Simulation summary

crystal, symmetry, system, functional, result, expt.
alpha-As₂Te₃, "C2/m, monoclinic", "substitutional Be on the As site (Be_As) (6-fold site), doped with 12.5% beryllium", r2SCAN+rVV10, length of lattice vector a 14.28 Å; unit-cell edge length b 4.009 Å; unit-cell parameter c 9.914 Å; average of the 6 shortest interatomic distances from the doping site 2.842 Å; per-atom volume change ΔV/V0 -3.060 %, -
BiSbSTe2, Imm2, -, PBEsol, length of lattice vector a 4.140 Å; unit-cell edge length b 6.162 Å; unit-cell parameter c 22.58 Å; density 7.128 g/cm^3; average nearest-neighbour interatomic distance 2.927 Å, -
NiTe, "R3̄m, rhombohedral", "ε_[11̄00] = +2%, uniaxial", r2SCAN+D3(BJ), length of lattice vector a 3.866 Å; density 7.363 g/cm^3; average nearest-neighbour interatomic distance 2.472 Å; distance from tellurium to the closest atom in its first coordination shell 2.472 Å; longest Te–X distance (X = first-shell neighbor) 2.506 Å; average strain perpendicular to the loading direction -0.628 %, "unstrained NiTe (NiAs type, P63/mmc): density = 8.37 g/cm³ (X-ray density, X-ray powder diffraction)"
Cu₃Au₂Pt₂, "P1̄, triclinic", -, r²SCAN, length of lattice vector a 2.793 Å; unit-cell edge length b 6.034 Å; unit-cell parameter c 6.714 Å, -
Al₂BAs₃, "P3m1, trigonal", (0001)-plane biaxial strain: +2%, r²SCAN, length of lattice vector a 3.890 Å; unit-cell parameter c 9.401 Å; density 3.903 g/cm^3; average nearest-neighbour interatomic distance 2.289 Å; distance from arsenic to the closest atom in its first coordination shell 2.077 Å; longest As–X distance (X = first-shell neighbor) 2.460 Å, -
jeppeite (Ti₆K₂O₁₃), "C2/m, monoclinic", -, r2SCAN+rVV10, length of lattice vector a 15.534 Å; unit-cell edge length b 3.781 Å; unit-cell parameter c 9.112 Å; angle β between lattice vectors a and c 99.60 °, -
AuTa₂, "I4/mmm, tetragonal", -, r²SCAN, length of lattice vector a 2.822 Å; unit-cell parameter c 13.27 Å; density 17.57 g/cm^3; average nearest-neighbour interatomic distance 2.822 Å, -
Al₂InScN₄, "C2/m, monoclinic", (001)-plane biaxial strain: -1%, r²SCAN, length of lattice vector a 10.11 Å; unit-cell edge length b 3.033 Å; unit-cell parameter c 5.291 Å; density 5.594 g/cm^3; average nearest-neighbour interatomic distance 2.104 Å; distance from aluminum to the closest atom in its first coordination shell 2.051 Å, -
Cu₂Ni₇, "P6̄2m, hexagonal", -, PBEsol, length of lattice vector a 6.768 Å; unit-cell parameter c 2.417 Å; density 9.315 g/cm^3; average nearest-neighbour interatomic distance 2.382 Å, -
monoclinic TaBiBa₂O₆, -, "ε_[001] = +1%, uniaxial", r²SCAN, length of lattice vector a 10.48 Å; unit-cell edge length b 6.019 Å; unit-cell parameter c 6.171 Å; density 7.982 g/cm^3; average nearest-neighbour interatomic distance 2.175 Å; distance from oxygen to the closest atom in its first coordination shell 1.995 Å, -
C15 NbCo2, Fd-3m, -, r²SCAN, length of lattice vector a 6.778 Å, "a = 6.778 Å (293 K, X-ray powder diffraction with Si internal standard)"
M-fergusonite NbSmO₄, -, -, r2SCAN+D3, length of lattice vector a 7.170 Å; unit-cell edge length b 11.150 Å; unit-cell parameter c 5.133 Å; angle β between lattice vectors a and c 131.49 °, "b = 11.18 Å (powder XRD, on the paper's own axes)"
InPd₆Sb, "P6̄m2, hexagonal", -, r²SCAN, length of lattice vector a 5.680 Å; unit-cell parameter c 4.596 Å; density 11.32 g/cm^3; average nearest-neighbour interatomic distance 2.822 Å, -
Ni₃Ba, "R3̄m, rhombohedral", -, PBEsol, length of lattice vector a 4.063 Å; unit-cell parameter c 15.66 Å; density 6.975 g/cm^3; average nearest-neighbour interatomic distance 2.478 Å; avg. distance from Ba to its 2 NNs 2.841 Å, -
MgP₄, "P2₁/c, monoclinic", at 10 GPa, r²SCAN, length of lattice vector a 4.927 Å; unit-cell edge length b 4.894 Å; unit-cell parameter c 7.311 Å; density 2.832 g/cm^3; average nearest-neighbour interatomic distance 2.212 Å; distance from magnesium to the closest atom in its first coordination shell 2.511 Å, "MgP4 (CdP4 type, P21/c) at ambient pressure: density = 2.56 g/cm³ (powder, directly measured density); MgP4 (P21/c): a = 5.144, b = 5.085, c = 7.526 Å (on the paper's own axes)"
ordered AlP₀.₅As₀.₅, "Pmc2₁, orthorhombic", at 6 GPa, r²SCAN, length of lattice vector a 3.850 Å; unit-cell edge length b 6.666 Å; unit-cell parameter c 6.333 Å; density 3.267 g/cm^3; average nearest-neighbour interatomic distance 2.342 Å; distance from aluminum to the closest atom in its first coordination shell 2.323 Å, -
NbAl6, C2/m, -1.6% uniaxial strain along [001], r²SCAN, length of lattice vector a 9.586 Å; unit-cell edge length b 2.850 Å; unit-cell parameter c 8.421 Å; density 3.729 g/cm^3; average nearest-neighbour interatomic distance 2.762 Å; distance from niobium to the closest atom in its first coordination shell 2.780 Å, -
Ta₂TiNb₂C₅, "R3m, rhombohedral", at 2 GPa, r²SCAN, length of lattice vector a 3.142 Å; unit-cell parameter c 38.39 Å; density 9.950 g/cm^3; average nearest-neighbour interatomic distance 2.211 Å; distance from carbon to the closest atom in its first coordination shell 2.183 Å; longest C–X distance (X = first-shell neighbor) 2.245 Å, -
HfSiO4, Cmmm, -2.4% biaxial strain in the (010) plane, HSE06, length of lattice vector a 6.145 Å; unit-cell edge length b 6.518 Å; unit-cell parameter c 2.875 Å; density 7.805 g/cm^3; average nearest-neighbour interatomic distance 1.800 Å; distance from hafnium to the closest atom in its first coordination shell 1.984 Å, "unstrained HfSiO4 (hafnon (zircon type), I41/amd): density = 6.97 g/cm³"
GaCoNi₂O₆, "R3, rhombohedral", (0001)-plane biaxial strain: +1%, r²SCAN, length of lattice vector a 4.915 Å; unit-cell parameter c 13.11 Å; density 6.212 g/cm^3; average nearest-neighbour interatomic distance 1.910 Å; distance from nickel to the closest atom in its first coordination shell 1.893 Å; longest Ni–X distance (X = first-shell neighbor) 2.071 Å, -
Ge₄SiC₃, "Pmm2, orthorhombic", -, r2SCAN+rVV10, length of lattice vector a 3.367 Å; unit-cell edge length b 6.944 Å; unit-cell parameter c 5.957 Å; density 4.229 g/cm^3; average nearest-neighbour interatomic distance 1.911 Å; distance from silicon to the closest atom in its first coordination shell 1.925 Å, -
Al₄CdP₄Te, "R3m, rhombohedral", "ε_[112̄0] = -2%, uniaxial", r²SCAN, length of lattice vector a 3.962 Å; unit-cell parameter c 50.44 Å; density 3.475 g/cm^3; average nearest-neighbour interatomic distance 2.417 Å; distance from phosphorus to the closest atom in its first coordination shell 2.384 Å; longest P–X distance (X = first-shell neighbor) 2.483 Å, -
RhRuZrMg, "F4̄3m, cubic", -, r²SCAN, length of lattice vector a 6.356 Å; density 8.267 g/cm^3; average nearest-neighbour interatomic distance 2.752 Å, -
Mo₂V, "Cmcm, orthorhombic", -, r²SCAN, length of lattice vector a 3.092 Å; unit-cell edge length b 13.11 Å; unit-cell parameter c 4.373 Å, -
SnGe4C, Cm, -1% uniaxial strain along [001], r²SCAN, length of lattice vector a 12.83 Å; unit-cell edge length b 3.835 Å; unit-cell parameter c 5.439 Å; density 5.750 g/cm^3; average nearest-neighbour interatomic distance 2.205 Å; distance from carbon to the closest atom in its first coordination shell 1.989 Å, -
K2Ag2GeS4, Fddd, "Rb substituting for K, 1 in 8", r²SCAN, length of lattice vector a 6.375 Å; unit-cell edge length b 13.42 Å; unit-cell parameter c 21.21 Å; average of the 17 shortest interatomic distances from the doping site 3.786 Å; per-atom volume change ΔV/V0 0.904 %, -
C6H6N4O2, P-1, -3% biaxial strain in the (001) plane, HSE06+D3, length of lattice vector a 4.869 Å; unit-cell edge length b 6.829 Å; unit-cell parameter c 10.34 Å; density 1.707 g/cm^3; average nearest-neighbour interatomic distance 1.150 Å; distance from nitrogen to the closest atom in its first coordination shell 1.011 Å, "C6H6N4O2 (P-1): a = 5.025, b = 7.098, c = 10.12 Å (single crystal, 153 K, single-crystal diffraction, on the paper's own axes)"
SnNb₂Ti, "P4₂/mmc, tetragonal", -, r²SCAN, length of lattice vector a 5.246 Å; unit-cell parameter c 5.353 Å; density 7.944 g/cm^3; average nearest-neighbour interatomic distance 2.682 Å, -
AlIn₅P₅Sb, "P3m1, trigonal", "ε_[11̄00] = +1%, uniaxial", r²SCAN, length of lattice vector a 4.220 Å; unit-cell parameter c 20.65 Å; density 4.609 g/cm^3; average nearest-neighbour interatomic distance 2.532 Å; distance from phosphorus to the closest atom in its first coordination shell 2.357 Å; longest P–X distance (X = first-shell neighbor) 2.576 Å, -
Tl₂S, "R3, rhombohedral", -, r2SCAN0, length of lattice vector a 12.258 Å; unit-cell parameter c 19.295 Å, "a = 12.2, c = 18.17 Å (distorted anti-CdI2 type, synthetic)"
Cs2AgBiBr6, Fm-3m, -, vdW-DF-cx, length of lattice vector a 11.234 Å, "a = 11.278 Å (cubic double perovskite, 300 K, neutron powder diffraction)"
Zr₃Mg, "I4/mmm, tetragonal", (001)-plane biaxial strain: -0.75%, r²SCAN, length of lattice vector a 4.405 Å; unit-cell parameter c 9.199 Å; density 5.545 g/cm^3; average nearest-neighbour interatomic distance 3.115 Å; distance from magnesium to the closest atom in its first coordination shell 3.115 Å; longest Mg–X distance (X = first-shell neighbor) 3.184 Å, -